At the r2SCAN level, cubic Zn2TiMg (space group Fm-3m) shows an interband imaginary permittivity ε″ at 3 eV of 10 and an interband imaginary permittivity ε″ at 5 eV of 15.

At the HSE06 level, In in place of Ge or Si at the interface of Si on Si0.75Ge0.25(001) (1.66×10¹⁴ per cm²) (remark: the alloy is an ordered stand-in) shows a dopant energy at the interface relative to that in bulk Si0.75Ge0.25 of -0.03 eV, an interface segregation energy E_seg with respect to bulk Si of -0.19 eV and an energy to move the impurity from the Si0.75Ge0.25 interior to the silicon interior of 0.16 eV.

At the r2SCAN-L level, hexagonal SnCuY (space group P63mc) (with the lattice vectors of ZrCuSn) shows a calculated bandgap energy of 0.0 eV.

At the HSE06 with spin–orbit coupling level, holes in the valence band of monoclinic Pt3Ba2O8 (space group C2/m) shows a peak thermoelectric power factor per relaxation time at room temperature of 6.8 ×10¹⁰ W/(m K² s), a peak thermoelectric power factor per relaxation time at 600 K of 15 ×10¹⁰ W/(m K² s) and a peak thermoelectric power factor per relaxation time at 900 K of 18 ×10¹⁰ W/(m K² s).

At the r2SCAN level, CsClF6 (space group R-3m) shows an E_g (r2SCAN, no SOC) of 3.50 eV.

At the r2SCAN level, trigonal Ta6CN2 (space group P-31m) shows a DOS(E_F) (with SOC) of 0.30 per eV per atom and an E_coh (SOC) of 7.83 eV per atom.

Experiment gives PbSe (Fm-3m) a volume of 28.45 Å³/atom (120 K, diffraction). According to r2SCAN+rVV10, PbSe (space group P63mc) has an average volume per atom of 32 A^3/atom.

At the r2SCAN level, monoclinic NiMg11Y (space group C2/m) shows a mean Y Bader volume of 22.2 Å³, a mean Mg Bader volume of 13.9 Å³ and a mean Ni Bader volume of 70.9 Å³.

According to r2SCAN+U, rhombohedral MgTiB2O6 (space group R-3) has an incompressibility of 158 GPa.

According to r2SCAN+U shifted to the HSE06 gap, K2VBr2F4 (space group Fmmm) has a zero-frequency electronic refractive index of 1.66, a high-frequency relative permittivity of 2.75, an index of refraction at 589 nm of 1.70, a long-wavelength birefringence of 0.224, a birefringence at 589 nm of 0.282 and an Abbe no. of 19.

At the r2SCAN level, tetragonal Bi4TlF13 (space group I-4) shows a mean Bader charge on thallium atoms of 0.92 e, a mean Bader charge on bismuth atoms of 2.27 e and a mean Bader charge on fluorine atoms of -0.77 e.

At the r2SCAN+U level, monoclinic NiPbTl2O6 (space group C2) shows a magnitude of the spin contribution to the nickel magnetic moment in the presence of SOC of 1.66 μ_B.

At the LDA level, Hf3TiSe5Te3 (space group P3m1) shows an average DOS within approximately ±0.4 eV of the Fermi level of 0.305 states/eV per atom.

According to r2SCAN, KAlSeS (space group P-1) (P-1 order with 71% unlike pairs) has an energy relative to the C2 ordering of -1.385 meV/atom.

According to r2SCAN, YbPS3 (space group P21/c) has a number of electrons in occupied 5d states per Yb atom of 1.3, a number of electrons in occupied 4f states per Yb atom of 13.9, a DOS-weighted average of E − E_VBM over occupied Yb 4f states of -0.06 eV, a number of electrons in occupied 3p states per P atom of 2.8, a number of electrons in occupied 3p states per S atom of 4.5 and a DOS-weighted average of E − E_VBM over occupied S 3p states of -4.76 eV.

At the HSE06+BSE level, wolframite-type NbScO4 (space group P2/c) (with the lattice vectors of InNbO4) shows an E_B of the lowest-lying direct exciton of 0.622 eV, a photon energy of the first optically allowed exciton resonance of 4.562 eV and a BSE refractive index at 589 nm of 2.350.

At the r2SCAN with HSE06 band edges level, a magnesium-site vacancy (V_Mg) in monoclinic Be2MgS3 (space group Cc) (remark: further charges may be stable) shows an E_ZPL (electron capture, initial charge -1) of 2.02 eV, an E_rel (e⁻ capture at q = -1) of 0.46 eV, a mean energy of the phonons coupled to electron capture by a center of charge -1 of 56 meV, a S (Huang–Rhys, lower bound) for e⁻ capture at q = -1 of 8.2, a classical electron capture barrier for charge state -1 of 1.35 eV and an emission peak energy for radiative electron capture in charge state -1 of 1.57 eV.

At the r2SCAN level, rhombohedral CdPb4S3Se2 (space group R3m) ((11-20) in-plane biaxial strain of +0.75%) shows a calculated bandgap energy of 0.8 eV.

At the r2SCAN+D3(BJ)-ATM level, monoclinic benzene (C6H6) (+3% (001) biaxial strain, out-of-plane dimension fixed) shows a calculated minimum vertical band gap of 4.679 eV.

As measured, bulk PbO2 (β, P42/mnm) has an optical gap of 1.7 eV. According to HISS, the (100) monoclinic PbO2 surface (space group C2/m) (7.8 Å slab) has a calculated bandgap energy of 1.8 eV.

At the HSE06 with spin–orbit coupling level, holes in the valence band of rhombohedral YBr3 (space group R-3) shows a 900 K Seebeck coefficient when doped to 1e+18 carriers per cubic centimeter of 715 μV K⁻¹, a 900 K Seebeck coefficient when doped to 1e+19 carriers per cubic centimeter of 517 μV K⁻¹, a 900 K Seebeck coefficient when doped to 1e+20 carriers per cubic centimeter of 322 μV K⁻¹ and a 900 K Seebeck coefficient when doped to 1e+21 carriers per cubic centimeter of 146 μV K⁻¹.

According to r2SCAN with spin–orbit coupling, conduction-band electrons in tetragonal CuAg2SbS4 (space group I-42m) (remark: The undoped crystal's own electrons and holes change the coefficient by 10 μV/K or more up to 10¹⁸ per cm³ at 300 K, up to 10¹⁹ at 600 K and up to 10²⁰ at 900 K, and the second set's often at heavier doping and lower temperature too. Those values hang on the gap, and on giving electrons and holes the same relaxation time. r2SCAN usually makes a gap too narrow. HSE06 gives these bands a gap of 0.68 eV) has a 300 K Seebeck coefficient when doped to 1e+18 carriers per cubic centimeter of -81 μV K⁻¹, a 300 K Seebeck coefficient when doped to 1e+19 carriers per cubic centimeter of -75 μV K⁻¹ and a 300 K Seebeck coefficient when doped to 1e+20 carriers per cubic centimeter of -73 μV K⁻¹.

According to r2SCAN, tetragonal Cu2HfY (space group P4/mmm) has an electronic density of states at the Fermi level N(E_F) of 0.79 per eV per atom.

At the r2SCAN level, cubic GaTiRh2 (space group Fm-3m) shows a number of electrons in occupied 4p states per Ga atom of 2.4 and an E_F-referenced center of mass of the occupied Ga 4p partial DOS of -4.30 eV.